Simulation summary

CuAsSe [Pnma] by HSE06 => calculated band gap 0.14 eV
CsCl-type CsBr, at 4 GPa by PBE => B0 30 GPa; vs observed: CsBr (cesium chloride, Pm-3m) at ambient pressure: bulk modulus = 15.93 GPa (single crystal, from stiffness constants)
LiSH [R3m] by r²SCAN+rVV10 => effective hole mass mh* along the direction of largest mass 3.43 m0, energy separation between the highest and second-highest valence bands at the VBM k-point 0.00 eV, smallest direct gap between the first and second conduction bands near the band edge 3.15 eV, closest approach in energy of the top valence band to the next lower band around the VBM 0.00 eV, energy separation between the CBM and the opposite-spin conduction band edge 0.00 eV, magnitude of the exchange splitting of the valence band edge 0.00 eV
corundum-type Tl2O3, spin-restricted by PBE => atomic volume 15.1 Å3/atom; vs observed: Tl2O3 (Ia-3): volume = 14.62 Å³/atom (diffraction)